compound, source, volume of the unit cell [Å³]
"Ti3Ir (A15, Pm-3n, Z = 2)", lab-measured, 125.6
"H11C4SNO3 (P21/c, 80 atoms per cell, 180 K, diffraction)", lab-measured, 690.2
"H6C5BrN3 (P-1, Z = 2, 293 K, diffraction)", lab-measured, 344.2
"K2S (Fm-3m, Z = 4, diffraction)", lab-measured, 403.7